Simulation summary

formula; space group; functional; V/N [Å³ per atom]; experiment
A15 V3Ga; No. 223; r2SCAN; 13; -
monoclinic LiAcIrO5; No. 15; r2SCAN; 13; -
hexagonal Sc3Zr3MnAs2; No. 189; r2SCAN; 20; -
YGeNO2; Imma; PBEsol; 11; -
Ba3LaAu4; P4/mmm; r2SCAN; 30; -
TiV2O4; Fd-3m; HSE06; 11; -
Bi5GaSi6O21; C2; B3LYP; 13; -
tetragonal CuAl2O4; No. 111; PBEsol; 12; CuAl2O4 (Fd-3m): volume = 9.33 Å³/atom (diffraction)
monoclinic YNiO3; No. 14; r2SCANh; 10; -
Ti2CrAg; P4/mmm; r2SCAN; 16; -
trigonal MgB12H9; No. 164; r2SCAN; 11; -
rhombohedral Pb2CGe; No. 160; PBEsol; 25; -